First-principles data

PET-OMAD-S (machine-learned potential) run on RhAl in R-3m finished: mean linear expansion coefficient α at 300 K = 9.530 ×10⁻⁶ K⁻¹, Grüneisen γ(300 K) = 1.921, heat capacity at 300 K under constant pressure = 45.40 J/(mol K), 298.15 K entropy = 51.30 J/(mol K)
GGA-PBEsol run on rock salt KI finished: mean linear expansion coefficient α at 300 K = 41.49 ×10⁻⁶ K⁻¹, Grüneisen γ(300 K) = 1.604, heat capacity at 300 K under constant pressure = 52.22 J/(mol K), 298.15 K entropy = 106.84 J/(mol K); vs experiment: linear thermal expansion coefficient 40.5 10⁻⁶/K (rocksalt, 293 K), Grüneisen parameter 1.45 (NaCl structure, 298 K, thermal expansion data), heat capacity 52.82 J/(mol K) (rock salt, 298 K), standard entropy 106.32 J/(mol K) (298.15 K)
GGA-PBEsol run on CdPtF6 in R-3 finished: minimum optical phonon frequency ω_min at the Γ point (imaginary modes negative) = 112.9 1/cm, mean linear expansion coefficient α at 300 K = 16.00 ×10⁻⁶ K⁻¹, Grüneisen γ(300 K) = 0.530, heat capacity at 300 K under constant pressure = 167.44 J/(mol K), 298.15 K entropy = 215.12 J/(mol K)
GGA-PBEsol run on Mg3ZnTe4 in P-43m finished: mean linear expansion coefficient α at 300 K = 4.880 ×10⁻⁶ K⁻¹, Grüneisen γ(300 K) = 0.474, heat capacity at 300 K under constant pressure = 189.20 J/(mol K), 298.15 K entropy = 315.60 J/(mol K)
PBEsol, quasi-harmonic to first order, at constant pressure, with the electrons' part, if any run on Mg4Rh7P6 in Im-3m finished: constant-pressure heat capacity at 300 K calculated with PBEsol = 389 J/(mol K)
self-consistent phonons (a learned potential corrected by r2SCAN+rVV10, on DFT's structure as the potential relaxed it when warm) run on rock-salt AgBr in Fm-3m, temperature: 300 finished: lattice vibrational entropy at T = 300 K (SCPH, ML force field corrected to r2SCAN) = 102.4 J/(mol K), SCPH stabilisation temperature with a machine-learned force field corrected to the r2SCAN level = 0.0 K; vs experiment: standard entropy 107.1 J/(mol K) (298.15 K)
PET-OMAD-S (machine-learned potential) run on Rb2HgO2 in I4/mmm finished: 298.15 K entropy = 200.20 J/(mol K)
PBEsol with the coupling to phonons run on IrTe2 in P-3m1 finished: Sommerfeld coefficient = 7.22 mJ/(mol K²); vs experiment: IrTe2 (C2/m): Sommerfeld coefficient 1.8 mJ/(mol K²) (at low temperatures, from the heat capacity, on a polycrystal)